DFT results

Compound, Symmetry, measured, Functional, Remark, Result
PdSSb, "Pca2_1, No. 29", -, r²SCAN, -, energy above hull (E_hull) 29 meV atom⁻¹; cohesive energy per atom 3.62 eV per atom; electronic DOS g(EF) 0.52 per eV per atom; Sommerfeld constant without mass enhancement 3.66 mJ/(mol K²); theoretical density 7.09 g/cm³; ΔHf (incl. SOC) -0.413 eV per atom
MnTe2, Pnnm, -, PBEsol+DMFT, -, linear specific heat coefficient γ 53.61 mJ/(mol K²)
InN4Sc3, "Pmmm, No. 47", -, r²SCAN, -, minimum optical phonon frequency ω_min at the Γ point (imaginary modes negative) 129.8 1/cm; average linear thermal expansion coefficient at 300 K 8.104 ppm/°C; mean Gruneisen parameter ⟨γ⟩ (300 K) 1.824; heat capacity at constant pressure (300 K) 157.36 J/(mol K); absolute entropy at 298.15 K 140.24 J/(mol K)
Pd4AuAs, C2/m, -, r²SCAN, -, energy above hull (E_hull) 39 meV atom⁻¹; cohesive energy per atom 4.03 eV per atom; electronic DOS g(EF) 0.38 per eV per atom; Sommerfeld constant without mass enhancement 5.40 mJ/(mol K²); theoretical density 12.32 g/cm³; ΔHf (incl. SOC) -0.242 eV per atom
Br12Cs4LiMn3, "Im-3m, No. 229", -, r2SCAN+U+rVV10, -, energy above hull (E_hull) 19 meV atom⁻¹; electronic DOS g(EF) 0.24 per eV per atom; Sommerfeld constant without mass enhancement 11.2 mJ/(mol K²); theoretical density 4.52 g/cm³
alpha-NaFeO2-type HfN2Sr, -, -, GGA-PBEsol, -, absolute entropy at 298.15 K 92.20 J/(mol K)
La4Mg3Sn, "R-3m, No. 166", -, r²SCAN, -, energy above hull (E_hull) 43 meV atom⁻¹; cohesive energy per atom 3.34 eV per atom; electronic DOS g(EF) 1.01 per eV per atom; Sommerfeld constant without mass enhancement 19.12 mJ/(mol K²); theoretical density 4.96 g/cm³; ΔHf (incl. SOC) -0.326 eV per atom
Au3Bi2FrK2, "R-3m, No. 166", -, r2SCAN+rVV10, -, vibrational entropy S_vib at T = 50 K 131.2 J/(mol K); vibrational entropy S_vib at T = 100 K 241.6 J/(mol K); vibrational entropy S_vib at T = 200 K 372.0 J/(mol K); vibrational entropy S_vib at T = 298 K 449.6 J/(mol K); vibrational entropy S_vib at T = 600 K 588.0 J/(mol K); vibrational entropy S_vib at T = 1000 K 690.4 J/(mol K)
B19 PdTi, "Pmma, No. 51", -, r²SCAN, -, energy above hull (E_hull) 6 meV atom⁻¹; cohesive energy per atom 4.94 eV per atom; electronic DOS g(EF) 0.91 per eV per atom; Sommerfeld constant without mass enhancement 4.30 mJ/(mol K²); theoretical density 8.25 g/cm³
NaCl-type MgSe, -, "density 4.21 g/cm³ (rock salt), bulk modulus 62.8 GPa (powder, energy-dispersive X-ray diffraction under pressure), heat capacity 47.98 J/(mol K) (rock salt, 298 K)", r²SCAN, -, V(300 K) 20.85 Å^3/atom; density at 300 K 4.11 g/cm³; B_static 66 GPa; bulk modulus (0 K) 65 GPa; bulk modulus (300 K) 62 GPa; heat capacity Cp at 300 K 48.4 J/(mol K)
O16Sr2Zr7, "P-1, No. 2", -, "PBEsol, harmonic", -, top-to-bottom frequency ratio of the lowest-lying gap in the PBEsol phonon spectrum (1 when there is no gap) 1.02; PBEsol zero-point energy 64.0 meV atom⁻¹; vibrational contribution to the entropy at T = 298 K from DFT-PBEsol 480 J/(mol K)
BaLaMg17, R3m, -, r²SCAN, -, energy above hull (E_hull) 3 meV atom⁻¹; cohesive energy per atom 1.92 eV per atom; electronic DOS g(EF) 0.48 per eV per atom; Sommerfeld constant without mass enhancement 21.7 mJ/(mol K²); theoretical density 2.35 g/cm³
Ba2GeTe5, "Cm, No. 8", -, r2SCAN+rVV10, -, vibrational entropy S_vib at T = 50 K 98.4 J/(mol K); vibrational entropy S_vib at T = 100 K 201.6 J/(mol K); vibrational entropy S_vib at T = 200 K 327.2 J/(mol K); vibrational entropy S_vib at T = 298 K 404.0 J/(mol K); vibrational entropy S_vib at T = 600 K 541.6 J/(mol K); vibrational entropy S_vib at T = 1000 K 643.2 J/(mol K)
Ga4La6Pt13, "Im-3m, No. 229", -, r²SCAN, -, energy above hull (E_hull) 6 meV atom⁻¹; cohesive energy per atom 5.85 eV per atom; electronic DOS g(EF) 0.38 per eV per atom; Sommerfeld constant without mass enhancement 20.7 mJ/(mol K²); theoretical density 13.12 g/cm³; ΔHf (incl. SOC) -1.083 eV per atom
HfS4Sc2, "Cmmm, No. 65", -, r²SCAN, -, energy above hull (E_hull) 10 meV atom⁻¹; cohesive energy per atom 5.80 eV per atom; electronic DOS g(EF) 0.41 per eV per atom; Sommerfeld constant without mass enhancement 6.79 mJ/(mol K²); theoretical density 4.77 g/cm³; ΔHf (incl. SOC) -2.049 eV per atom
Bi3Ga, "Pm-3m, No. 221", -, r2SCAN+rVV10, -, energy above hull (E_hull) 224 meV atom⁻¹; cohesive energy per atom 2.44 eV per atom; electronic DOS g(EF) 0.44 per eV per atom; Sommerfeld constant without mass enhancement 4.12 mJ/(mol K²); theoretical density 10.11 g/cm³; ΔHf (incl. SOC) 0.234 eV per atom
Cu2V2O7, Fdd2, -, r²SCAN, -, Cv(50 K) 43 J/(mol K); Cv(100 K) 95 J/(mol K); Cv(200 K) 165 J/(mol K); Cv(298 K) 202 J/(mol K); Cv(600 K) 250 J/(mol K); Cv(1000 K) 264 J/(mol K)
Au4Ga4Rb, "I4/m, No. 87", -, r²SCAN, -, energy above hull (E_hull) 0.0 meV atom⁻¹; cohesive energy per atom 3.20 eV per atom; electronic DOS g(EF) 0.17 per eV per atom; Sommerfeld constant without mass enhancement 3.51 mJ/(mol K²); theoretical density 9.86 g/cm³; ΔHf (incl. SOC) -0.348 eV per atom
CoFe3Sc2, "R-3m, No. 166", -, "r2SCAN, harmonic, at constant volume", -, harmonic vibrational heat capacity at 298 K calculated with r2SCAN 136.8 J/(mol K)
O4PbSi, "P2/c, No. 13", -, r²SCAN, -, minimum optical phonon frequency ω_min at the Γ point (imaginary modes negative) 100.9 1/cm; average linear thermal expansion coefficient at 300 K 5.777 ppm/°C; mean Gruneisen parameter ⟨γ⟩ (300 K) 1.198; heat capacity at constant pressure (300 K) 104.34 J/(mol K); absolute entropy at 298.15 K 94.08 J/(mol K)
Pd2SiTm, "Pnma, No. 62", -, r²SCAN, -, energy above hull (E_hull) 0.0 meV atom⁻¹; electronic DOS g(EF) 0.31 per eV per atom; Sommerfeld constant without mass enhancement 2.88 mJ/(mol K²); theoretical density 9.99 g/cm³
Au2NbTa2, "I4/mmm, No. 139", -, r²SCAN, -, energy above hull (E_hull) 0.0 meV atom⁻¹; cohesive energy per atom 6.02 eV per atom; electronic DOS g(EF) 0.63 per eV per atom; Sommerfeld constant without mass enhancement 7.40 mJ/(mol K²); theoretical density 16.03 g/cm³; ΔHf (incl. SOC) -0.202 eV per atom
NbTi2V, "F-43m, No. 216", -, r²SCAN, -, energy above hull (E_hull) 26 meV atom⁻¹; cohesive energy per atom 5.12 eV per atom; electronic DOS g(EF) 0.82 per eV per atom; Sommerfeld constant without mass enhancement 7.72 mJ/(mol K²); theoretical density 5.83 g/cm³
Co2Ni3Th, "Cmmm, No. 65", -, "r2SCAN, quasi-harmonic to first order, at constant pressure, with the electrons' part, if any", -, heat capacity at constant pressure at 300 K (r2SCAN) 148.2 J/(mol K)
EuHg2, "P6/mmm, No. 191", -, r²SCAN, -, energy above hull (E_hull) 0.0 meV atom⁻¹; cohesive energy per atom 1.59 eV per atom; electronic DOS g(EF) 0.71 per eV per atom; Sommerfeld constant without mass enhancement 5.04 mJ/(mol K²); theoretical density 11.48 g/cm³; ΔHf (incl. SOC) -0.625 eV per atom
Ag3InZn, "P2_13, No. 198", -, "a learned potential, harmonic, on a structure that the potential relaxed and DFT didn't", -, "MLIP ratio of the top to the bottom of the first phonon gap (1 if gapless) 1; EZP (ML potential) 20.0 meV atom⁻¹; S_vib (298 K, MLIP) 221.0 J/(mol K)"
SrNiIrB2, I-4m2, -, r²SCAN, -, energy above hull (E_hull) 83 meV atom⁻¹; cohesive energy per atom 5.67 eV per atom; electronic DOS g(EF) 0.33 per eV per atom; Sommerfeld constant without mass enhancement 3.90 mJ/(mol K²); theoretical density 8.02 g/cm³; ΔHf (incl. SOC) -0.472 eV per atom
amorphous Fe0.83Co0.05B0.12, -, -, r²SCAN, a learned potential made the glass, vibrational entropy at 300 K 3.18 k_B per atom; ZPVE 44.6 meV atom⁻¹
Ba3SSe2, "P-3m1, No. 164", -, PET-OMAD-S (machine-learned potential), -, absolute entropy at 298.15 K 267.90 J/(mol K)
In5MoZr6, "P2/m, No. 10", -, r²SCAN, -, energy above hull (E_hull) 46 meV atom⁻¹; cohesive energy per atom 4.65 eV per atom; electronic DOS g(EF) 0.70 per eV per atom; Sommerfeld constant without mass enhancement 19.9 mJ/(mol K²); theoretical density 7.88 g/cm³
LaPtCu4, F-43m, -, r²SCAN, -, energy above hull (E_hull) 112 meV atom⁻¹; cohesive energy per atom 4.51 eV per atom; electronic DOS g(EF) 0.60 per eV per atom; Sommerfeld constant without mass enhancement 8.46 mJ/(mol K²); theoretical density 10.64 g/cm³; ΔHf (incl. SOC) -0.300 eV per atom
Sc3Zr2Ag3, Immm, -, r²SCAN, -, energy above hull (E_hull) 52 meV atom⁻¹; cohesive energy per atom 4.16 eV per atom; electronic DOS g(EF) 0.96 per eV per atom; Sommerfeld constant without mass enhancement 18.16 mJ/(mol K²); theoretical density 6.37 g/cm³